First-principles data

formula & symmetry & system & theory & remark & result & measured \\
\hline
InS & Pnnm & vacancy on the S sublattice, defect formation energy minimized over growth conditions & r²SCAN with HSE06 band edges & - & formation energy with Fermi level at valence band top (charge +2) -1.10 eV; formation energy with Fermi level at valence band top (charge +1) 0.41 eV; formation energy with Fermi level at valence band top (charge 0) 1.19 eV; formation energy with Fermi level at valence band top (charge -1) 2.89 eV; formation energy with Fermi level at valence band top (charge -2) 4.81 eV & - \\
YAu$_{11}$Ga & C2/m & - & DFT-r2SCAN & - & computed band gap 0.0 eV & - \\
PbWO$_4$I & C2/m & - & r²SCAN+rVV10 & - & volume 21 Å³/atom & - \\
perovskite SrFeO$_3$ & - & (001)-plane biaxial strain: +1% & HLE17 & - & density of states within about 0.2 eV of the Fermi level 0.218 states/eV per atom; spin polarisation near the Fermi level 2.48 %; largest spin moment on one atom 3.442 μB & unstrained SrFeO3 (cubic perovskite, Pm-3m): ordered moment 2.96 μB (single crystal, for Fe, 2 K, single-crystal neutron diffraction) \\
RuAgSn$_4$ & I4/mcm & 99Ru nuclear gamma resonance (NGR) spectrum & DFT-r2SCAN & - & isomer shift against Ru metal (Ru) -0.68 mm/s; quadrupole coupling (Ru) 0.11 mm/s; field gradient Vzz (Ru) 1.38 ×10²¹ V/m²; field gradient's asymmetry (Ru) 0.00 & - \\
YIr$_2$O$_6$(11$\bar{2}$0) & P$\bar{3}$1m & 7.8 Å slab & DFT-PBEsol & not the ground state; doubtful & surface energy 1.4 J/m2 & - \\
LaFe$_6$Sn$_6$ & P6/mmm & - & DFT-r2SCAN & - & formation energy 0.0 eV/atom & - \\
RbAlAsH & P6$_3$mc & - & DFT-PBEsol & - & formation energy -0.4 eV/atom & - \\